PBEsol gives K3HCl2 (P-3m1) a lowest optical phonon at the zone centre (negative if imaginary) of 66.35 cm⁻¹, a mean electronic relative permittivity of 2.511, a long-wavelength refractive index (mean over directions) of 1.585 and a birefringence (extraordinary less ordinary index) of -0.004.
r2SCAN+rVV10 shifted to the HSE06 gap predicts that C14H19NO2 (P2_1) has an onset of direct absorption at 1 per μm of 4.35 eV, a calculated onset above band gap of 0.01 eV, an onset of direct absorption at 10 per μm of 5.21 eV, a direct absorption at 589 nm of 0.00 per μm and an efficiency of an ideal solar cell 0.5 μm thick by direct absorption of 0.0 %.
r2SCAN predicts that SrAu10In2 (Fmmm) has a permittivity at 633 nm (ε1) of -17 and a permittivity at 633 nm (ε2) of 14.
r2SCAN predicts that Fe2Pd2Au (C2/m) has an electrons per atom (filled shells, Fe 3d) of 6.5, a band centre from the Fermi level (filled shells, Fe 3d) of -3.48 eV, an electrons per atom (filled shells, Pd 4d) of 9.4, a band centre from the Fermi level (filled shells, Pd 4d) of -3.23 eV, an electrons per atom (filled shells, Au 5d) of 9.7 and a band centre from the Fermi level (filled shells, Au 5d) of -5.02 eV.
r2SCAN predicts that TiV2C3 (C2/m) has a phonon-limited resistivity at 300 K of 38.9 μΩ cm.
r2SCAN gives Y2Ni4Al5 (Fmmm) a formation energy of -0.58 eV per atom.
r2SCAN predicts that Y4O4S3 (Amm2) (remark: signs depend on the cell's orientation) has a piezoelectric strain coefficient (d15) of 12.9 pC/N, a piezoelectric strain coefficient (d24) of -6.4 pC/N, a piezoelectric strain coefficient (d31) of 0.1 pC/N, a piezoelectric strain coefficient (d32) of -0.4 pC/N and a piezoelectric strain coefficient (d33) of 0.0 pC/N.
PBEsol gives SrPt4O8 (R-3m) a formation energy of -0.78 eV per atom.
r2SCAN+U+rVV10 gives FrKMnBr4 (P21/m) an electron effective mass of 0.40 electron masses.
r2SCAN predicts that Y4Ni3C5 (C2/m) has an absorption of a small sphere in water (400 to 700 nm) of 22 μm²/μm³ and an absorption of a small sphere in water (700 to 1350 nm) of 6.6 μm²/μm³.
Measurements on PbO (P4/nmm) find a volume of 19.65 Å³/atom (30 K, diffraction). PBEsol gives PbO (P6_3/mmc) a volume of 17.0 Å³ per atom.
r2SCAN gives AgS2O6F2 (010) (P2_1/c) (terminated by half a plane of F over O, half a plane of O, S, S, O, O, 2 O (out of 3 O), half a plane of F and 2 Ag) an empty surface states below conduction bottom of 0.50 eV and a tensile surface stress averaged over directions of 0.4 N/m.
r2SCAN gives Pd9Sn2Sb (P4/mmm) a calculated band gap with spin-orbit coupling of 0.00 eV.
HSE06+D3 predicts that NaSbTe2 (R-3m) has an electronic permittivity of 14.42, a lowest optical vibration at Γ of 71 cm⁻¹ and a highest vibration at Γ, with the longitudinal shift of 198 cm⁻¹.
r2SCAN gives KIrAsO6 (P312) a nearest neighbours (As–O) of 1.85 Å, a nearest neighbours (Ir–O) of 1.93 Å and a nearest neighbours (K–O) of 2.73 Å.
r2SCAN predicts that CoCu (R-3m) has a magnetic moment of 0.91 μB per atom.
In the lab, Si (Fd-3m) shows a defect level below the conduction band of 0.069 eV (for Bi, donor, ground state). HSE06 predicts that Bi on Si's site in diamond cubic Si (Fd-3m) has a transition level above valence band (+1/0) of 1.10 eV and a transition level below conduction band (+1/0) of 0.04 eV.
r2SCAN predicts that Pd6Pt3Cu (P2_1/m) has a mean Bader basin volume (Pd) of 14.5 Å³, a mean Bader basin volume (Pt) of 16.3 Å³ and a mean Bader basin volume (Cu) of 11.2 Å³.
r2SCAN predicts that NbNi5Cu2 (I4/mmm) has a colour CIELAB (L*) of 84, a colour CIELAB (a*) of 0.00, a colour CIELAB (b*) of 2 and a colour CIELAB (C*) of 2.
r2SCAN predicts that YNbGa (P4/nmm) has a permittivity at 633 nm (ε1) of -0.44 and a permittivity at 633 nm (ε2) of 18.
r2SCAN+rVV10 predicts that Fm-3m ZrO2(111) on P63/m LaBr3(10-10) has a work of separation of 0.19 J/m², a shortest distance across of 2.96 Å and an interface dipole of 0.50 eV.
r2SCAN with HSE06 band edges gives O vacancy in brannerite-type CdV2O6 (C2/m) (site 4i at 0.33 0 0.87, in the growth that favours it most) (remark: further charges may be stable) a formation energy with Fermi level at valence band top (charge +2) of -3.49 eV and a formation energy with Fermi level at valence band top (charge +1) of -1.28 eV.
r2SCAN+rVV10 gives Cm(NO3)(OH)2 (P2_1) a sizes of spin moments (with spin-orbit coupling, Cm) of 6.30 μB.
LDA gives AgCd2AlO4 (I-42m) a formation energy of -1.57 eV per atom.